Computed values

| crystal | symmetry | case | measured | theory | Tr(κ_L)/3 at 300 K [W/m·K] | average lattice thermal conductivity of the isotopically pure crystal at 300 K [W/m·K] |
|---|---|---|---|---|---|---|
| zinc blende GaAs | No. 216 | +1.5% shear strain between [110] and [001] | unstrained GaAs (F-43m): thermal conductivity 45 W/(m K) (300 K) | PET-OMat-S+D3(BJ) (machine-learned potential) | 35.46 | 36.18 |